Calculated properties

La4MgTi3O12 (P-1) was studied in DFT (r2SCAN), where its largest atomic moment equals 0.55 μB, its magnetisation equals 0.09 T, its size of the spin polarisation at Fermi level equals 100 % and its lead of parallel spins over the best other order equals 8 meV per magnetic atom.

triclinic Ir$_8$GaCu$_8$Sr$_{15}$O$_{48}$ (P1, triclinic) was studied in r2SCAN+U (remark: the magnetic order is undecided), where its largest atomic moment equals 1.11 μB, its magnetisation equals 0.00 T and its lead of parallel spins over the best other order equals -21 meV per magnetic atom.

CsMn8GaGeSe4 (P4/mmm) was studied in DFT (r2SCAN), where its largest atomic moment equals 4.03 μB, its magnetisation equals 0.00 T and its lead of parallel spins over the best other order equals -325 meV per magnetic atom.

cubic MnVK$_2$H$_6$ (Fm$\bar{3}$m, cubic) was studied in DFT (r2SCAN), where its largest atomic moment equals 3.82 μB, its magnetisation equals 0.77 T and its lead of parallel spins over the best other order equals 24 meV per magnetic atom.

monoclinic FeO (C2/c, monoclinic) was studied in hybrid DFT (HSE06), where its largest atomic moment equals 3.39 μB, its magnetisation equals 0.00 T and its lead of parallel spins over the best other order equals -54 meV per magnetic atom. Experimentally, FeO (Fm-3m) has an ordered moment of 4.03 μB (for Fe, for the composition Fe₀.₉₉O, at 8 K, by neutron diffraction, on a powder).

Within r2SCAN+rVV10, VSe (P63/mmc) is found to have a largest atomic moment of 2.36 μB, a magnetisation of 0.00 T and a lead of parallel spins over the best other order of -255.4 meV per magnetic atom.

trigonal RhCrF$_6$ (P312, trigonal) was studied in r2SCAN+U, where its largest atomic moment equals 2.41 μB, its magnetisation equals 0.00 T and its lead of parallel spins over the best other order equals -5 meV per magnetic atom.

Within DFT (r2SCAN), orthorhombic Ga$_3$Ru$_4$Sc (Pmmm, orthorhombic) (remark: the magnetic order is undecided) is found to have a largest atomic moment of 0.54 μB, a magnetisation of 0.11 T, a size of the spin polarisation at Fermi level of 31 % and a lead of parallel spins over the best other order of 4 meV per magnetic atom.

Within DFT (r2SCAN), tetragonal FeTi$_3$As$_2$ (P$\bar{4}$m2, tetragonal) is found to have a largest atomic moment of 2.37 μB, a magnetisation of 0.00 T, a size of the spin polarisation at Fermi level of 0.00 % and a lead of parallel spins over the best other order of -261 meV per magnetic atom.

tetragonal Ti$_5$Te$_4$ (I4/m, tetragonal) was studied in DFT (r2SCAN), where its largest atomic moment equals 1.19 μB, its magnetisation equals 0.00 T, its size of the spin polarisation at Fermi level equals 0.00 % and its lead of parallel spins over the best other order equals -52 meV per magnetic atom.

Within hybrid DFT (HSE06), rhombohedral SnMn$_2$CaO$_6$ (R3, rhombohedral) is found to have a largest atomic moment of 4.13 μB, a magnetisation of 0.00 T and a lead of parallel spins over the best other order of -3 meV per magnetic atom.

Within DFT (r2SCAN), orthorhombic Mn$_3$CaO$_4$ (P2$_1$2$_1$2, orthorhombic) is found to have a largest atomic moment of 4.11 μB, a magnetisation of 0.00 T and a lead of parallel spins over the best other order of -147.8 meV per magnetic atom.